Computed values

FeVP2O8F2 [#2] by r2SCAN+U -> theoretical band gap E_g 1.46 eV
CaMg4Cu2 [Cmmm] by r2SCAN -> N_3d(E_F) of Ca in states/(eV·Ca atom) 0.58, N_3d(E_F) of Cu in states/(eV·Cu atom) 0.070
Cs3As [P63cm] by optB88-vdW -> mean atomic volume 46.4 Å3/atom; vs experiment: volume 46.77 Å³/atom (293 K, diffraction)
amorphous Al0.55Y0.4Zr0.05O1.53 by r2SCAN+rVV10 (remark: a learned potential made the glass; this method failed its lab check; its conductivities tend to be low) -> k_AF (T = 300 K) 1.01 W m-1 K-1, α(300 K) 0.427 mm²/s
RhNiSr2O6 [#87], 300 K by r2SCAN+U -> phonon thermal conductivity in the a direction inside one 100 nm grain 1.9 W m-1 K-1, κ_L along b in a single 100 nm grain 1.9 W m-1 K-1, c-axis lattice thermal conductivity of a single 100 nm grain 2.3 W m-1 K-1
Pd3Sn (100) deposited on Ca4Sb2O (001) by r2SCAN+rVV10 (remark: this method failed a lab check: work of separation) -> ideal work of separation (W_sep) 1.95 J/m²
AgRuLa2 [#123] by r2SCAN -> absorptive part ε_2 of the interband dielectric function averaged from 800 to 2500 nm 30
AlAgMg14 [#123] by r2SCAN -> maximum ρλ over the transport axes 12.1 ×10⁻¹⁶ Ω m²